hexagonal Al2P2Sr (P6_3/mmc)
functional: TM
onset energy of strong light absorption (abs. coeff. 10/μm): 1.805 eV
power reflection coefficient at 589 nm: 35.50 %
refractive index n (λ = 589 nm): 3.849
imaginary refractive index (589 nm): 0.596
refractive index n (λ = 193 nm): 1.101
imaginary refractive index (193 nm): 2.290

Cs4Te3Se (Pm)
functional: HSE06
onset energy of strong light absorption (abs. coeff. 10/μm): 2.437 eV
power reflection coefficient at 589 nm: 17.74 %
refractive index n (λ = 589 nm): 2.455
imaginary refractive index (589 nm): 0.012
refractive index n (λ = 193 nm): 1.590
imaginary refractive index (193 nm): 1.468

orthorhombic LaN2OTa (Fmmm), initial structure: C2/m
functional: r²SCAN
onset energy of strong light absorption (abs. coeff. 10/μm): 1.827 eV
power reflection coefficient at 589 nm: 30.92 %
refractive index n (λ = 589 nm): 3.339
imaginary refractive index (589 nm): 0.713
refractive index n (λ = 193 nm): 2.228
imaginary refractive index (193 nm): 1.079

monoclinic CuNbO3 (P2_1/c), -2% biaxial strain parallel to (001)
functional: HLE16
onset energy of strong light absorption (abs. coeff. 10/μm): 1.590 eV
power reflection coefficient at 589 nm: 32.05 %
refractive index n (λ = 589 nm): 3.059
imaginary refractive index (589 nm): 1.238
refractive index n (λ = 193 nm): 1.435
imaginary refractive index (193 nm): 1.332

monoclinic MgO4Sr (C2), +0.5% biaxial strain parallel to (100)
functional: HSE06
onset energy of strong light absorption (abs. coeff. 10/μm): 5.641 eV
power reflection coefficient at 589 nm: 6.602 %
refractive index n (λ = 589 nm): 1.692
imaginary refractive index (589 nm): 0.000
refractive index n (λ = 193 nm): 1.938
imaginary refractive index (193 nm): 0.213

double perovskite Ba2MoO6Zn
functional: PBEsol
onset energy of strong light absorption (abs. coeff. 10/μm): 2.655 eV
power reflection coefficient at 589 nm: 20.72 %
refractive index n (λ = 589 nm): 2.671
imaginary refractive index (589 nm): 0.000
refractive index n (λ = 193 nm): 2.356
imaginary refractive index (193 nm): 0.821

monoclinic Ge2N3P (P2_1)
functional: M11-L
onset energy of strong light absorption (abs. coeff. 10/μm): 2.025 eV
power reflection coefficient at 589 nm: 34.77 %
refractive index n (λ = 589 nm): 3.772
imaginary refractive index (589 nm): 0.600
refractive index n (λ = 193 nm): 2.302
imaginary refractive index (193 nm): 1.621

PbFCl-type bismuth oxide bromide
functional: r2SCAN+D3(BJ)
onset energy of strong light absorption (abs. coeff. 10/μm): 3.731 eV
power reflection coefficient at 589 nm: 20.56 %
refractive index n (λ = 589 nm): 2.659
imaginary refractive index (589 nm): 0.000
refractive index n (λ = 193 nm): 2.061
imaginary refractive index (193 nm): 2.310
measured: BiOBr (layered BiOBr, P4/nmm): refractive index = 2.2 (nanostructure, at 1550 nm, in the basal plane, spectral ellipsometry)

CsInF2Cl2 (P4/mmm)
functional: HSE06
onset energy of strong light absorption (abs. coeff. 10/μm): 6.530 eV
power reflection coefficient at 589 nm: 5.242 %
refractive index n (λ = 589 nm): 1.594
imaginary refractive index (589 nm): 0.000
refractive index n (λ = 193 nm): 1.835
imaginary refractive index (193 nm): 0.141

monoclinic AgAu2FrK2Sb2 (C2/m)
functional: HSE06
onset energy of strong light absorption (abs. coeff. 10/μm): 2.203 eV
power reflection coefficient at 589 nm: 32.62 %
refractive index n (λ = 589 nm): 3.638
imaginary refractive index (589 nm): 0.294
refractive index n (λ = 193 nm): 1.153
imaginary refractive index (193 nm): 1.208

tetragonal Cd2MgO5Zn2 (I-4m2), +1.6% (001) biaxial strain, out-of-plane dimension fixed
functional: r²SCAN
onset energy of strong light absorption (abs. coeff. 10/μm): 2.540 eV
power reflection coefficient at 589 nm: 13.12 %
refractive index n (λ = 589 nm): 2.046
imaginary refractive index (589 nm): 0.376
refractive index n (λ = 193 nm): 1.877
imaginary refractive index (193 nm): 0.569

trigonal INiO6Rb (P312), at 1.5 GPa
functional: PBEsol
onset energy of strong light absorption (abs. coeff. 10/μm): 1.563 eV
power reflection coefficient at 589 nm: 22.04 %
refractive index n (λ = 589 nm): 2.501
imaginary refractive index (589 nm): 0.758
refractive index n (λ = 193 nm): 1.261
imaginary refractive index (193 nm): 0.165